When Nb3SBr7 (P3m1) is calculated with r2SCAN+rVV10, the average volume per atom is 25.2 Å^3/atom.
We ran r2SCAN on BaCeAl2O6 (P4/mmm) and found that its average volume per atom is 11.0 Å^3/atom.
When intermetallic YFe4Co4Ni4 (I4/mmm) is calculated with r2SCAN, the average volume per atom is 12.3 Å^3/atom.
We ran r2SCAN on the sodium magnesium fluoride NaMgF3 (P2_13) and found that its average volume per atom is 11.8 Å^3/atom. Experimentally, NaMgF3 (Pnma) has a volume of 11.16 Å³/atom (75 K, diffraction).
We ran PBEsol on alpha-Mg3Sb2 and found that its average volume per atom is 25.8 Å^3/atom. Experiment gives it a volume of 26.18 Å³/atom (diffraction).
When intermetallic KLiCd2Bi2 (P-3m1) is calculated with r2SCAN, the average volume per atom is 30.1 Å^3/atom.
We ran r2SCAN+rVV10 on Cs2RbHgH4F (I4/mcm) and found that its average volume per atom is 22.0 Å^3/atom.
We ran r2SCAN+rVV10 on BiSbO3 (F-43m) and found that its average volume per atom is 17.3 Å^3/atom.
We ran r2SCAN on Ca2VO4 (Fd-3m) and found that its average volume per atom is 13.2 Å^3/atom.
We ran PET-OMat-S (machine-learned potential) on RuNbCN (R3m) and found that its average volume per atom is 10.9 Å^3/atom.
When the indium tin bromide InSnBr3 (R3c) is calculated with r2SCAN+rVV10, the average volume per atom is 33.8 Å^3/atom.
We ran PBEsol on the strontium lead selenide SrPb3Se4 (Pm-3m) and found that its average volume per atom is 28.8 Å^3/atom.